| Compound | Symmetry | System | Theory | Volume per atom [A^3/atom] | experiment |
|---|---|---|---|---|---|
| rhombohedral Pd<sub>3</sub>Cu<sub>2</sub>In<sub>2</sub> | R-3m | (0001) in-plane biaxial strain of -1% | DFT (r2SCAN) | 15.6 | - |
| RbKSn2Br6 | R3 | - | r²SCAN+rVV10 | 36.5 | - |
| CoScZrO5 | P-1 | - | r²SCAN+U | 10.7 | - |
| tetragonal Rb<sub>4</sub>LiNp<sub>3</sub>O<sub>12</sub> | I4/mmm | - | r²SCAN+U | 16.0 | - |
| monoclinic La<sub>4</sub>N<sub>2</sub>S<sub>3</sub> | C2/m | - | r²SCAN+rVV10 | 24.9 | - |
| tetragonal Fe<sub>5</sub>Pd<sub>4</sub> | I4/mmm | - | DFT (r2SCAN) | 13.6 | - |
| UH4C8O6 | P-1 | - | r²SCAN+rVV10 | 11.5 | volume = 11.97 Å³/atom (293 K, diffraction) |
| cubic Y<sub>12</sub>Co<sub>6</sub>Ga | Im-3 | - | DFT (r2SCAN) | 23.9 | - |
| orthorhombic Ba<sub>3</sub>ZrTi<sub>2</sub>O<sub>9</sub> | Amm2 | under 3 GPa pressure | DFT-PBEsol | 13.0 | - |
| tetragonal Ni<sub>15</sub>GaSb<sub>4</sub> | P4/mmm | - | DFT (r2SCAN) | 12.3 | - |
| triclinic C<sub>18</sub>H<sub>11</sub>BF<sub>5</sub>NO | P-1 | - | r²SCAN+rVV10 | 9.8 | - |
| monoclinic C<sub>12</sub>H<sub>9</sub>Cl<sub>2</sub>N<sub>5</sub>OZn<sub>2</sub> | C2/c | - | r²SCAN+rVV10 | 11.4 | - |